Formula & Symmetry & Case & Method & Remark & Result & lab value \\
\hline
Cs$_{2}$CoFeS$_{4}$ & Fddd, orthorhombic & at a temperature of 300 K & r2SCAN+rVV10 & These force constants put the top of the spectrum at 387 cm⁻¹, where frozen waves give 444, so the fit is doubtful & 50% quantile of the κ$_{L}$-weighted phonon frequency distribution for a 100 nm grain size 46 1/cm; 90% quantile of the κ$_{L}$-weighted phonon frequency distribution for a 100 nm grain size 171 1/cm & - \\
glassy silicon boron zirconium oxide (Si$_{0.55}$B$_{0.36}$Zr$_{0.09}$O$_{1.82}$) & - & - & r2SCAN+rVV10 & a learned potential made the glass & optical dielectric constant 2.27; relative permittivity ε$_{r}$ (static) 4.24 & - \\
wurtzite MgTe & P63mc & at 300 K & r2SCAN+rVV10 & - & frequency at which the normalised accumulated lattice thermal conductivity reaches 50% 34 1/cm; frequency at which the normalised accumulated lattice thermal conductivity reaches 90% 76 1/cm & - \\
cubic Ca(100) on orthorhombic Sr$_{3}$Sn$_{2}$O$_{7}$(100) & - & - & r2SCAN+rVV10 & - & shortest film–substrate distance 2.21 Å; dipole-induced potential shift at the interface 1.86 eV & - \\
BSeF & Amm2 & - & HSE06+D3 & - & ρ 2.877 g/cc; ⟨d$_{NN}$⟩ 1.527 Å; unit-cell edge length a 3.173 Å; b-axis length 6.957 Å; c-axis lattice parameter 5.689 Å; ⟨d⟩ from the Se site to its 2 NNs 1.954 Å & - \\
Mg3RhAu2In3 & P-62m & - & r²SCAN & - & interband contribution to ε$_{2}$ at 0.5 eV 91; interband contribution to ε$_{2}$ at 0.75 eV 52; interband contribution to ε$_{2}$ at 1 eV 39; interband contribution to ε$_{2}$ at 1.25 eV 32; interband contribution to ε$_{2}$ at 1.5 eV 28; interband contribution to ε$_{2}$ at 2 eV 13 & - \\
CaAg2In2 & C2/m & - & r²SCAN & - & occupation n_4d per Ag atom 9.8; mean energy of the filled silver 4d states measured from the Fermi level -5.24 eV; occupation n_5s per In atom 1.3; mean energy of the filled indium 5s states measured from the Fermi level -5.61 eV; occupation n_5p per In atom 2.6; mean energy of the filled indium 5p states measured from the Fermi level -2.51 eV & - \\
CaHPO$_{4}$·2H$_{2}$O & Cc, monoclinic & - & r2SCAN+rVV10 and r2SCAN & signs depend on the cell's orientation & piezoelectric constant e$_{11}$ 0.23 C/m2; piezoelectric constant e$_{12}$ 0.05 C/m2; piezoelectric constant e$_{13}$ 0.06 C/m2; piezoelectric constant e$_{15}$ 0.04 C/m2; piezoelectric constant e$_{24}$ -0.03 C/m2; piezoelectric constant e$_{26}$ 0.03 C/m2 & - \\
Co$_{2}$Al$_{9}$ & P2$_{1}$/c, monoclinic & - & r²SCAN & without LO-TO splitting & top zone-centre optical mode 456 1/cm & - \\
PbSiF$_{6}$ (lead fluorosilicate) & P2/c, monoclinic & (012) surface plane & r2SCAN+rVV10 & - & E$_{surf}$ 0.50 J/m² & - \\
CaPt2 & P63/mmc & - & r²SCAN & - & V$_{zz}$(Ca) -0.11 ×10²¹ V/m²; (V$_{xx}$ − V$_{yy}$)/V$_{zz}$ at the Ca site 0.00; Ca quadrupolar coupling magnitude 0.113 MHz; position of the highest-frequency peak in the calcium NQR spectrum 0.024 MHz & - \\
Na$_{2}$TiOS$_{2}$ & P2$_{1}$/c, monoclinic & - & r²SCAN & - & rms displacement of O along the a axis at 298 K 0.138 Å; square root of the b-axis mean-square displacement of O at 298 K 0.114 Å; rms displacement of O along c at 298 K 0.103 Å; rms displacement of S along the a axis at 298 K 0.119 Å; square root of the b-axis mean-square displacement of S at 298 K 0.125 Å; rms displacement of S along c at 298 K 0.120 Å & - \\
Sr$_{3}$B$_{6}$O$_{11}$F$_{2}$ & P2$_{1}$, monoclinic & S$_{F}$ defect, on the 2a site, fractional coordinates 0.37, 0.92, 0.39 & r2SCAN with HSE06 band edges & - & E$_{CBM}$ - E(3+/2+) 6.68 eV; E(2+/+) - E$_{VBM}$ 0.91 eV; E$_{CBM}$ - E(2+/+) 6.33 eV; E(+/0) - E$_{VBM}$ 2.33 eV; donor ionization energy (+/0) 4.91 eV & - \\
C$_{11}$H$_{23}$FeN$_{2}$SSi$_{2}$ & P-1, triclinic & - & r2SCAN+rVV10 & - & total magnetic moment per atom 0.00 μB/atom & - \\
tetragonal Ca$_{2}$ZnN$_{2}$(001) on cubic BaSnO$_{3}$(100) & - & - & r2SCAN+rVV10 & - & W$_{sep}$ 1.85 J/m²; shortest film–substrate distance 2.12 Å; dipole-induced potential shift at the interface -1.65 eV & - \\
Y$_{3}$Sb$_{2}$S & Immm, orthorhombic & - & r2SCAN+rVV10 & - & interband contribution to ε$_{2}$ at 3 eV 9.4; interband contribution to ε$_{2}$ at 5 eV 8.5 & - \\
YMgIr2Ga2 & P-3m1 & - & r²SCAN & - & interband contribution to ε$_{2}$ at 0.5 eV 50; interband contribution to ε$_{2}$ at 0.75 eV 42; interband contribution to ε$_{2}$ at 1 eV 23; interband contribution to ε$_{2}$ at 1.25 eV 26; interband contribution to ε$_{2}$ at 1.5 eV 29; interband contribution to ε$_{2}$ at 2 eV 19 & - \\
Sn4S4SeTe3 & P3m1 & -1% biaxial strain in the (0001) plane & r2SCAN+D3(BJ) & - & density of electronic states g(E) within roughly 0.4 eV on either side of the Fermi level 0.257 states/eV per atom; strain energy 1.899 meV atom⁻¹; mean in-plane stress (negative in compression) -1.087 GPa & - \\
Cs$_{4}$FeO$_{3}$ & P-1, triclinic & at a temperature of 300 K & r2SCAN+U+rVV10 & - & third-order anharmonic force in classically sampled thermal configurations as a percent of the harmonic force 28; four-phonon scattering as a percentage of all scattering of heat-carrying phonons 20; tunnelling contribution as a percentage of thermal conductivity 35 & - \\
Sc$_{6}$SiP$_{2}$Te$_{3}$ & C2/m, monoclinic & - & r²SCAN & - & PDOS(E$_{F}$) of scandium 3d orbitals per eV per atom of Sc 0.65; PDOS(E$_{F}$) of silicon 3p orbitals per eV per atom of Si 0.095; PDOS(E$_{F}$) of phosphorus 3p orbitals per eV per atom of P 0.043; PDOS(E$_{F}$) of tellurium 5s orbitals per eV per atom of Te 0.002; PDOS(E$_{F}$) of tellurium 5p orbitals per eV per atom of Te 0.073 & - \\
Ar (argon) & Im-3m, cubic & P = 2 GPa & HSE06+BSE & - & E$_{b}$^exc of the direct-exciton ground state 1.833 eV; lowest optically allowed excitonic transition energy 8.738 eV; n at 589 nm including e–h interaction 1.502 & Ar (Fm-3m) at ambient pressure: exciton binding 2.06 eV (by optical transmission); Ar (solid, Fm-3m) at ambient pressure: refractive index 1.291 (at 589 nm, 20 K) \\
CuCd$_{2}$InS$_{4}$ & I-42m, tetragonal & - & r²SCAN & - & rms displacement of S along c at 298 K 0.106 Å; rms thermal displacement of S atoms normal to the c axis at 298 K 0.107 Å & - \\
jadeite (NaAlSi$_{2}$O$_{6}$) & - & - & r2SCAN shifted to the HSE06 gap & - & static refractive index n(0) 1.62; electronic dielectric constant 2.64; index of refraction at 589 nm 1.63; Δn(λ → ∞) 0.010; Δn at 589 nm 0.011; Abbe number V$_{d}$ 87 & refractive index 1.67 (jadeite, at 589 nm, birefringent, single value), size of the birefringence 0.013 (jadeite, at 589 nm) \\
Ba$_{3}$In$_{2}$P$_{4}$ & C2/c, monoclinic & V$_{Ba}$ defect, 4e (0, 0.1, 0.25), under optimal growth conditions for forming this defect & r2SCAN+rVV10 with HSE06 band edges & - & energy of defect formation with the Fermi level at the gap centre 1.11 eV & - \\